DFT results

With r2SCAN meta-GGA, we obtain for a neutral Si antisite on the Rh site (SiRh) in ytterbium rhodium silicide in No. 139 (25-atom supercell) a mean radial displacement of the defect's first coordination shell (positive outward) of 0.068 Å and a maximum change in position of a host atom of 0.071 Å.

With DFT (PBEsol), we obtain for Nb2SnO6 in C2/m a volume of 14.2 Å^3/atom. Experiment gives Nb2SnO6 (C2/c) a volume of 12.87 Å³/atom (diffraction).

With r2SCAN+rVV10 with HSE06 band edges, we obtain for C2/m Sb2AsS2(20-1) on Pnma GeSe(100) a valence band offset of Sb<sub>2</sub>AsS<sub>2</sub> with respect to GeSe of 0.48 eV and a conduction band offset of Sb<sub>2</sub>AsS<sub>2</sub> with respect to GeSe of -0.25 eV.

With r2SCAN with HSE06 band edges, we obtain for interstitial Si (Si<sub>i</sub>) in clinoenstatite (magnesium metasilicate) (at the allowed chemical potentials that minimize its formation energy) (remark: further charges may be stable) a formation energy at the VBM for charge state +4 of -8.00 eV, a formation energy at the VBM for charge state +3 of -5.01 eV, a formation energy at the VBM for charge state +2 of -2.17 eV, a formation energy at the VBM for charge state +1 of 2.39 eV and a formation energy at the VBM for charge state 0 of 6.89 eV.